Computed values

## Cr7C3 in Pnma
BEEF-vdW results
length of lattice vector a: 4.504 Å
cell parameter along the b axis: 6.921 Å
c-axis lattice parameter: 12.071 Å
observed: a = 4.526, b = 7.01, c = 12.142 Å (diffraction, on the paper's own axes)

## Pt3CuZn2 in P4/mmm
r²SCAN results
unscreened intraband plasma energy: 7.19 eV
unscreened plasma energy (minimum over polarisation directions): 7.03 eV
Q_LSP (−ε′/ε″) at 633 nm: 0.26
solar absorptance of an opaque sample: 34 %
luminous transmittance of a 10 nm thick film: 26 %
width of the hyperbolic frequency range: 0.00 eV

## Pb4SnSSe4 in R3m, Cl substituting for S, 1 in 4
GGA-PBEsol results
calculated E_gap (HOMO-LUMO): 0.000 eV

## ordered Hf0.5Zr0.5O2 in Pc, complex of a Zr-site vacancy and Si substituting for Hf, ordered alloy
r²SCAN results
remark: the host may rearrange around Si_Hf–v_Zr(-1); Si_Hf–v_Zr can rearrange into a lower defect; the host may rearrange around v_Zr(-1); v_Zr can rearrange into a lower defect
Eb (Si_Hf^0 + V_Zr^- ⇌ (Si_Hf-V_Zr)^-, positive = bound): 0.96 eV

## Y3Cu2Zn in P4/mmm
r²SCAN results
unscreened intraband plasma energy: 4.33 eV
unscreened plasma energy (minimum over polarisation directions): 4.09 eV
lowest bulk plasmon energy: 12.28 eV
Q_LSP (−ε′/ε″) at 633 nm: 0.08
solar absorptance of an opaque sample: 42 %
luminous transmittance of a 10 nm thick film: 40 %

## Ca2Na2SeTeF2 in P4mm
SevenNet-0 (machine-learned potential) results
GH: 7.46 GPa
isotropic Young's modulus in the Voigt–Reuss–Hill (VRH) scheme: 21.14 GPa
C11: 71.57 GPa
C12: 29.17 GPa
C13: 30.36 GPa
C33: 60.05 GPa

## NiPd3 in P63/mmc
r²SCAN results
PDOS(EF) of nickel 3d orbitals per eV per atom of Ni: 0.63
PDOS(EF) of palladium 4d orbitals per eV per atom of Pd: 0.80

## VPd6Tl in P4/mmm
r²SCAN results
6p-projected electron count per Tl site in the occupied bands: 1.8
Tl 6p-band center vs. EF (occupied states): -3.62 eV

## CaLaMnFeO6 in Pc
r2SCAN+U results
E_hull: 0.0 meV/atom
crystal density: 5.66 g/cc

## Nb3GaCN in P-3m1
r²SCAN results
mean Nb Bader volume: 12.9 Å³
mean Ga Bader volume: 18.9 Å³
mean C Bader volume: 11.2 Å³
mean N Bader volume: 10.2 Å³

## Ca4SnS5 in I4/mmm
r²SCAN results
average high-frequency dielectric constant ε∞: 8.47

## AgPdSbS3 in P212121
r²SCAN results
me* along a: 1.1 m_e
electron m* (∥ c): 1.3 m_e
electron effective mass along the b axis: 1.6 m_e

## Na3CeY2O6 in C2/m
r2SCAN+U results
calculated minimum vertical gap between the valence and conduction bands: 1.73 eV

## Ca3La2Au2 in C2/m
r²SCAN results
total magnetic moment per atom: 0.00 μB/atom

## MgNiTi2O6 in R3, at 600 kelvin
r2SCAN+U results
median free path ℓ of the phonons that carry heat: 25 nm
median vg (heat carriers): 4.4 km s⁻¹
median phonon lifetime (heat-carrying modes): 4.4 ps

## Sr6IrAu in C2/m
r2SCAN+rVV10 results
shear modulus G: 10.2 GPa
Young's modulus E: 25.6 GPa
Poisson's ratio σ: 0.26
crystal density: 4.42 g/cc
K: 17.1 GPa
AU: 0.71